compound; space group; case; experiment; functional; result
Hg2SnF8; No. 12; -; -; HSE06 hybrid DFT; "computed direct gap Eg^dir 3.79 eV; computed E_gap with SO coupling 3.26 eV; computed lowest direct bandgap including spin-orbit interaction 3.63 eV"
Fr2MnFe(CN)6; No. 225; -; -; HSE06 hybrid DFT; "computed direct gap Eg^dir 5.25 eV; computed E_gap with SO coupling 4.90 eV"
MgFeGe2O6; No. 14; -; -; HSE06 hybrid DFT; computed direct gap Eg^dir 1.90 eV
GaAlH4S2BrCl5; P1; -; -; HSE06 hybrid DFT; computed direct gap Eg^dir 5.41 eV
SrIn2ZrN4; R-3m; -; -; r2SCAN meta-GGA; computed direct gap Eg^dir 0.93 eV
CaCd2Br6; C2/m; -; -; HSE06 hybrid DFT; "computed direct gap Eg^dir 4.28 eV; computed E_gap with SO coupling 4.13 eV"
FeB2O4; No. 2; -; -; HSE06 hybrid DFT; computed direct gap Eg^dir 4.01 eV
Pb7Zr3O20; Cmmm; -; -; HSE06 hybrid DFT; "computed direct gap Eg^dir 1.93 eV; computed E_gap with SO coupling 1.96 eV"
KAuS; C2/m; -; -; HSE06 hybrid DFT; "computed direct gap Eg^dir 2.66 eV; computed E_gap with SO coupling 2.51 eV"
KLiWS4; No. 11; -; -; HSE06 hybrid DFT; "computed direct gap Eg^dir 2.51 eV; computed E_gap with SO coupling 2.42 eV; computed lowest direct bandgap including spin-orbit interaction 2.51 eV"
CaMnO3; P6322; -; CaMnO3 (Pnma): band gap 1.55 eV (onset of optical conductivity); HSE06 hybrid DFT; computed direct gap Eg^dir 4.15 eV
K2SrP2O7; No. 14; -; -; r2SCAN meta-GGA; computed direct gap Eg^dir 5.62 eV
antimonselite (Sb2Se3); -; geometry from r2SCAN plus rVV10 nonlocal correlation; smallest direct gap 1.22 eV; DD-RSH-CAM with spin-orbit coupling; computed direct gap Eg^dir 1.28 eV
GaAsO4; No. 13; -; -; HSE06 hybrid DFT; "computed direct gap Eg^dir 3.76 eV; computed E_gap with SO coupling 3.74 eV"
SrHfV2O8; No. 12; -; -; HSE06 hybrid DFT; "computed direct gap Eg^dir 4.72 eV; computed E_gap with SO coupling 4.61 eV; computed lowest direct bandgap including spin-orbit interaction 4.72 eV"
C13H9N3O6S4; No. 2; -; -; HSE06 hybrid DFT; "computed direct gap Eg^dir 0.89 eV; computed E_gap with SO coupling 0.88 eV"
Bi3NF6; No. 57; -; -; HSE06 hybrid DFT; "computed direct gap Eg^dir 3.99 eV; computed E_gap with SO coupling 3.61 eV; computed lowest direct bandgap including spin-orbit interaction 3.65 eV"
C6H6ClN3O2; Pc; -; -; HSE06 hybrid DFT; "computed direct gap Eg^dir 4.15 eV; computed E_gap with SO coupling 4.15 eV"
MgAl2TeO6; No. 15; -; -; HSE06 hybrid DFT; "computed direct gap Eg^dir 4.58 eV; computed E_gap with SO coupling 4.48 eV; computed lowest direct bandgap including spin-orbit interaction 4.54 eV"
K3AgNp2O9; P-3m1; -; -; HSE06 hybrid DFT; "computed direct gap Eg^dir 1.96 eV; computed E_gap with SO coupling 1.55 eV; computed lowest direct bandgap including spin-orbit interaction 1.55 eV"
TlGeS; No. 164; -; -; HSE06 hybrid DFT; computed direct gap Eg^dir 0.66 eV
KLi2PSe4; No. 121; -; -; r²SCAN+rVV10; computed direct gap Eg^dir 1.70 eV
alpha-Bi2O3; No. 14; -; "band gap 2.8 eV (approximate); Bi2O3 (β, tetragonal, P-421c): band gap 2.58 eV"; HSE06 hybrid DFT; "computed direct gap Eg^dir 3.59 eV; computed E_gap with SO coupling 3.08 eV; computed lowest direct bandgap including spin-orbit interaction 3.24 eV"
C2H3F2NO; No. 14; -; -; HSE06 hybrid DFT; "computed direct gap Eg^dir 6.26 eV; computed E_gap with SO coupling 6.15 eV"
CdBeTe2; No. 115; -; -; r²SCAN+rVV10; "computed direct gap Eg^dir 2.12 eV; computed E_gap with SO coupling 1.64 eV"
ScO2; No. 12; -; -; HSE06 hybrid DFT; computed direct gap Eg^dir 5.46 eV
ordered Ba0.5Sr0.5Si2; No. 62; -; -; HSE06 hybrid DFT; computed direct gap Eg^dir 1.30 eV
Sr4MgFe2O6S2; P-4m2; -; -; HSE06 hybrid DFT; computed direct gap Eg^dir 3.72 eV
UO2(IO3)2; No. 14; -; -; HSE06 hybrid DFT; "computed direct gap Eg^dir 4.27 eV; computed E_gap with SO coupling 3.89 eV; computed lowest direct bandgap including spin-orbit interaction 3.98 eV"
ordered In0.5Al0.5P; No. 122; r²SCAN-relaxed geometry; In0.5Al0.5P (alloy, F-43m): smallest direct gap 2.69 eV (film, 5 K); G₀W₀@HSE06; computed direct gap Eg^dir 2.69 eV
C7H10CoN2O11; P-1; -; -; HSE06 hybrid DFT; computed direct gap Eg^dir 2.48 eV
lanarkite-type Pb2MoO5; -; -; -; HSE06 hybrid DFT; computed direct gap Eg^dir 4.07 eV